Calculated properties

MACE-MPA-0 (machine-learned potential) gives rhombohedral Hf5Ga2C3 in #166 a bulk modulus B of 142 GPa.

r²SCAN+rVV10 with HSE06 band edges predicts that Pm-3m RuAl(110) on R-3m KTbS2(10-14) (remark: this method failed a lab check: a barrier's change between two metals on one substrate; 4f levels left out) has an electron injection barrier of 1.03 eV and a hole injection barrier of 2.11 eV.

DFT (r2SCAN) gives tetragonal Mg2AuGe in #123 a ħω_p (intraband, unscreened) of 9.19 eV, an unscreened plasma energy (minimum over polarisation directions) of 8.10 eV, a lowest plasmon energy of 13.44 eV, a plasmonic quality factor −ε1/ε2 at 633 nm of 4.0, an αs (opaque sample) of 13 % and a visible transmittance T_vis at a film thickness of 10 nm of 35 %.

r²SCAN+rVV10 shifted to the HSE06 gap gives trigonal CaSn2Te3 in #164 a theoretical absorption threshold measured from the band-gap energy of 0.22 eV, a photon energy at which the direct absorption coefficient reaches 10 μm⁻¹ of 1.68 eV, a direct contribution to the absorption coefficient at 589 nm of 32 per μm and a maximum theoretical PV efficiency for a 0.5-micrometer-thick absorber (direct absorption only) of 25.1 %.

DFT (r2SCAN) gives Ba2SrCa7Zn2 in I4mm a lowest zone-center optical phonon frequency (negative if imaginary) of 31.99 cm-1.

DFT (r2SCAN) gives PbFCl-type CaClF a Pugh's ratio B/G of 1.90, a longitudinal sound velocity of 5.59 km s⁻¹, a transverse sound velocity of 3.11 km s⁻¹, an average speed of sound of 3.46 km s⁻¹, a TD of 400 K and a κph,min of 0.99 W/(m K).

Experimentally, ScNi (Pm-3m) has a formation enthalpy of -89.4 kJ/mol (powder, direct synthesis calorimetry). DFT (r2SCAN) predicts that orthorhombic ScNi in #63 has a heat of formation of -0.4 eV per atom.

DFT (r2SCAN) predicts that trigonal La2Pd12Si7 in #147 has a heat of formation of -0.8 eV per atom.

r²SCAN+rVV10 predicts that LiTl2InCl6 in Fm-3m has a stiffness coefficient c11 of 53.7 GPa, a stiffness coefficient c12 of 20.8 GPa and a stiffness coefficient c44 of 17.4 GPa.

r²SCAN with spin–orbit coupling predicts that trigonal YbMg2Bi2 in #164 (remark: The undoped crystal's own electrons and holes change the coefficient by 10 μV/K or more up to 10²¹ per cm³ at 300 K, up to 10²¹ at 600 K and up to 10²¹ at 900 K, and the second set's often at heavier doping and lower temperature too. Those values, of which some even have their sign reversed, hang on the overlap, and on giving electrons and holes the same relaxation time. r2SCAN can close a real gap; The holes are so heavy that they may hop rather than move in bands, which the calculation assumes) has an intrinsic σ/τ at 300 K of 23 ×10¹⁸ per Ω m s, an intrinsic σ/τ at 600 K of 49 ×10¹⁸ per Ω m s and an intrinsic σ/τ at 900 K of 76 ×10¹⁸ per Ω m s.

r²SCAN+U gives tetragonal Li4CuV5O15Cl in #75 a minimum V–O interatomic distance of 1.56 Å, a minimum Li–O interatomic distance of 1.91 Å, a minimum Cu–O interatomic distance of 2.00 Å and a minimum Cu–Cl interatomic distance of 2.40 Å.

r²SCAN+rVV10 predicts that rhombohedral LiVCl6 in #148 has a bulk modulus B of 25 GPa.

DFT (PBEsol) predicts that monoclinic CrTa4NbB6 in #10 (remark: without LO-TO splitting) has a highest-frequency Γ mode without LO–TO splitting of 707 cm-1.

r²SCAN+U gives triclinic ordered La2NiZr0.5Ti0.5O6 in #2 (remark: without LO-TO splitting) a highest-frequency Γ mode without LO–TO splitting of 752 cm-1.

DFT (r2SCAN) gives tetragonal Zr4FeSi in #124 a principal EFG component Vzz at the Zr site of 5.39 ×10²¹ V/m², an EFG asymmetry parameter η at the Zr site of 0.83, a magnitude of CQ(Zr) of 23.0 MHz, a highest Zr NQR frequency of 6.25 MHz, a principal EFG component Vzz at the Fe site of -3.72 ×10²¹ V/m² and an EFG asymmetry parameter η at the Fe site of 0.00.

DFT (r2SCAN) predicts that Nb3Fe8Ga in P3m1 has a principal EFG component Vzz at the Ga site of 0.10 ×10²¹ V/m², an EFG asymmetry parameter η at the Ga site of 0.00, a magnitude of CQ(Ga) of 0.417 MHz and a highest Ga NQR frequency of 0.209 MHz.